Simulation summary

CuNpPO (#129), under uniaxial strain of +1.6% in the [001] direction by PBEsol => a 3.693 Å, cell length c 8.193 Å, crystal density 10.33 g/cc, average nearest-neighbor distance 2.309 Å, distance from oxygen to the closest atom in its first coordination shell 2.269 Å, longest O bond length in the first coordination shell 2.269 Å [expt.: unstrained CuNpPO (P4/nmm): a = 3.773, c = 8.189 Å (100 K, diffraction)]
AlGa2Ca5 (#69) by r2SCAN => a 11.34 Å, lattice parameter b 11.34 Å, cell length c 14.88 Å
Zn4CoY (#216) by r2SCAN => a 7.146 Å, crystal density 7.452 g/cc, average nearest-neighbor distance 2.654 Å, distance from cobalt to the closest atom in its first coordination shell 2.960 Å, longest Co bond length in the first coordination shell 3.094 Å
hexagonal GaYO3 (#185), Te substitutional on Ga (TeGa), site fraction 1/6 by PBEsol => a 6.103 Å, cell length c 11.72 Å, average bond length at the dopant site (5 nearest neighbors) 2.242 Å, relative change in mean atomic volume 3.675 %
zincblende manganese monosulfide by r2SCAN+rVV10 => a 5.515 Å [expt.: a = 5.611 Å (sphalerite, 298 K, X-ray diffraction)]
TlZnCsF4 (#107), under uniaxial strain of +2% in the [001] direction by r2SCAN => a 4.163 Å, cell length c 14.91 Å, crystal density 6.152 g/cc, average nearest-neighbor distance 2.261 Å, distance from thallium to the closest atom in its first coordination shell 2.779 Å, longest Tl bond length in the first coordination shell 2.945 Å
Al4PAs2Sb (#38) by r2SCAN => a 4.065 Å, lattice parameter b 8.145 Å, cell length c 11.51 Å
C15 NbCo2 (Fd-3m) by revTPSS => a 6.655 Å [expt.: a = 6.777 Å (MgCu2 type)]
In2Ag2GeSe6 (#9) by optB88-vdW => a 12.902 Å, lattice parameter b 7.613 Å, cell length c 12.840 Å, β 109.87 deg [expt.: a = 12.692, b = 7.492, c = 12.644 Å (on the paper's own axes)]
Ni4Co3Ir (#12) by PBEsol => a 16.78 Å, lattice parameter b 2.513 Å, cell length c 4.308 Å
Ag2TeI6, Sb substitutional on Te (SbTe) in a sheet, site fraction 1/4 by r2SCAN => a 7.444 Å, thickness between the outermost atoms 3.539 Å, average bond length at the dopant site (6 nearest neighbors) 3.030 Å, relative change in area per atom -0.838 %
PtHf2Zr2Se10 (#156), under uniaxial strain of +0.75% in the [11-20] direction by r2SCAN+rVV10 => a 3.759 Å, cell length c 30.23 Å, crystal density 6.811 g/cc, average nearest-neighbor distance 2.644 Å, distance from selenium to the closest atom in its first coordination shell 2.521 Å, longest Se bond length in the first coordination shell 2.692 Å
CdSbO2Cl (#11) by HSE06 => a 6.212 Å, lattice parameter b 3.971 Å, cell length c 7.628 Å, crystal density 5.476 g/cc, average nearest-neighbor distance 2.179 Å, conventional unit cell angle β 103.5 deg
PNF2 (#36), Mo substitutional on P (MoP), site fraction 1/8 by r2SCAN+D3(BJ) => a 8.609 Å, lattice parameter b 5.171 Å, cell length c 5.000 Å, average bond length at the dopant site (4 nearest neighbors) 1.840 Å, relative change in mean atomic volume 3.692 %
In3CuAu12 (#123), Ga substitutional on In (GaIn) (site 1 of 2), site fraction 1/6 by r2SCAN => a 4.154 Å, cell length c 16.39 Å, average bond length at the dopant site (12 nearest neighbors) 2.916 Å, relative change in mean atomic volume -0.827 %
Hf2GeN (P63/mmc) by r2SCAN => a 3.244 Å, cell length c 13.32 Å, crystal density 12.14 g/cc, average nearest-neighbor distance 2.389 Å, minimum distance between any two atoms 2.252 Å
AlB2-type chromium diboride (#191), Sn substitutional on Cr (SnCr), doped with 12.5% tin by r2SCAN => a 2.998 Å, cell length c 3.199 Å, average bond length at the dopant site (12 nearest neighbors) 2.437 Å, relative change in mean atomic volume 5.891 %
ScBa2SbO6 (#225) by r2SCAN => a 8.221 Å [expt.: a = 8.2 Å (powder X-ray diffraction)]
Dy2Ba3P4S16 (#60) by BLYP => a 19.979 Å, lattice parameter b 10.676 Å, cell length c 13.086 Å [expt.: a = 19.112, b = 10.265, c = 12.602 Å (293 K, diffraction, on the paper's own axes)]
Mg2RhAl3 (R-3m), at 20 GPa by r2SCAN => a 4.992 Å, cell length c 11.98 Å, crystal density 4.481 g/cc, average nearest-neighbor distance 2.593 Å, distance from aluminum to the closest atom in its first coordination shell 2.462 Å, longest Al bond length in the first coordination shell 2.926 Å
Al3Zn4MgCa2 (#21) by PBEsol => a 5.936 Å, lattice parameter b 5.955 Å, cell length c 11.13 Å
SnSi4C (#44) by r2SCAN => a 3.667 Å, lattice parameter b 3.780 Å, cell length c 16.05 Å, crystal density 3.629 g/cc, average nearest-neighbor distance 2.221 Å, distance from tin to the closest atom in its first coordination shell 2.261 Å
K2H2Te (C2/c) by HSE06 => a 10.20 Å, lattice parameter b 5.783 Å, cell length c 10.07 Å, crystal density 2.481 g/cc, average nearest-neighbor distance 2.349 Å, conventional unit cell angle β 110.6 deg
Bi2TlCl7 (#2) by HSE06 => a 7.353 Å, lattice parameter b 8.850 Å, cell length c 11.00 Å
Cd4SSeTe2 (#160) by r2SCAN => a 4.441 Å, cell length c 43.57 Å, crystal density 5.462 g/cc, average nearest-neighbor distance 2.677 Å
ZnPbF6 (R-3) by HSE06 (remark: doubtful: two programs disagree under PBEsol) => a 5.433 Å [expt.: a = 5.21, c = 14.15 Å (diffraction)]